Simulation summary

Compound, Space group, Theory, Remark, Result, observed
CaNi2Ge2, I4/mmm, the RPA on formation and cohesion (on PBEsol's orbitals), -, formation energy by the RPA -0.50 eV per atom, -
B20 nickel monosilicide, #198, the RPA on formation and cohesion (on PBEsol's orbitals), -, formation energy by the RPA -0.29 eV per atom, NiSi (Pnma): formation enthalpy = -21.41 kcal/mol (298 K)
Tc2Al, #139, the RPA on formation and cohesion (on PBEsol's orbitals), -, formation energy by the RPA -0.40 eV per atom; cohesive energy by the RPA 6.04 eV per atom, -
β-molybdenum monoboride, -, the RPA on formation and cohesion (on PBEsol's orbitals), -, formation energy by the RPA -0.50 eV per atom; cohesive energy by the RPA 6.46 eV per atom, "MoB (I41/amd): formation enthalpy = -104 kJ/mol, or -0.538 eV per atom (at 298 K)"
dinickel silicide, #189, the RPA on formation and cohesion (on PBEsol's orbitals), -, formation energy by the RPA -0.45 eV per atom, "Ni2Si (anti-PbCl2 type, low-temperature form, Pnma): formation enthalpy = -132 kJ/mol, or -0.455 eV/atom (298 K)"
ε-Ti2N, P42/mnm, the RPA on formation and cohesion (on PBE's orbitals), -, formation energy by the RPA -1.31 eV per atom; cohesive energy by the RPA 5.86 eV per atom, formation enthalpy = -397.4 kJ/mol (handbook value quoted as experimental)
VAs2, C2/m, the RPA on formation and cohesion (on PBEsol's orbitals), from grey As, formation energy by the RPA -0.47 eV per atom, -
Li2Ga, #63, the RPA on formation and cohesion (on PBEsol's orbitals), -, formation energy by the RPA -0.30 eV per atom; cohesive energy by the RPA 2.17 eV per atom, formation enthalpy = -73.8 kJ/mol (by direct reaction calorimetry)